Simulation summary

Cs₃Rb₂KI₆ (C2/m) by r²SCAN+rVV10 → E_above_hull 25 meV atom⁻¹, cohesive energy (E_coh) 2.86 eV/atom, mass per unit volume 3.69 g/cm³, SOC-corrected formation energy -1.715 eV/atom
LaTa3O9 (P21/m) by r2SCAN → per-atom electron population of the occupied O(2p) states 4.9, DOS-weighted average of E − E_VBM over occupied O 2p states -2.13 eV
PmZnSbO (P4/nmm), 121Sb Mössbauer effect by r2SCAN → Sb IS vs. InSb 0.85 mm/s, e²qQ for Sb -2.16 mm/s, principal EFG component V_zz at the Sb site 4.92 ×10²¹ V/m², asymmetry parameter of the electric field gradient at Sb 0.00
Fe₃Co₃Ge₂ (Pmmm) by r2SCAN → spontaneous magnetization 1.44 T, P(E_F) 19 %
SrCaMnTiO₆ (P2₁) by r²SCAN+U → m_h at 8° to [100] 2.8 m_0, effective hole mass parallel to b 2.8 m_0, hole effective mass at 8 degrees from the direction perpendicular to the ab plane 3.0 m_0
LiBeSb (P63mc) by r²SCAN+rVV10 → cell volume per atom 17 Å³/atom [measured: volume = 16.78 Å³/atom (diffraction)]
CuAu₃(100)/Ba₄As₂O(001) interface by r²SCAN+rVV10 (remark: this method failed a lab check: work of separation) → work of interfacial separation 1.68 J m-2
VPtS₂Se₂ (C2/m), free-standing 2D crystal, 2 layers by HSE06+D3(BJ) → net magnetization 0.2 μ_B/atom
K₂LiAl₃F₁₂ (R3̄m) by r2SCAN → electron effective mass in the ab plane 0.60 m_0, effective mass of electrons along the crystallographic c axis 0.61 m_0
AuCu3-type YTl3 (Pm-3m) by HSE06 → mean density of states in a window of roughly ±0.2 eV centred on E_F 0.407 states/eV per atom, average electron speed at the Fermi level 8.055 10⁵ m/s
LiVOsSn (F-43m) by PET-MAD-S 1.6 (machine-learned potential) → softest optical mode frequency at q = 0 (negative if unstable) 165.9 cm-1, lattice thermal conductivity (κ_xx + κ_yy + κ_zz)/3 at 300 K 2.957 W m-1 K-1, average lattice thermal conductivity of the isotopically pure crystal at 300 K 2.981 W m-1 K-1
carbon oxysulfide (COS) (R3m) by r²SCAN+rVV10 → formation energy -0.5 eV/atom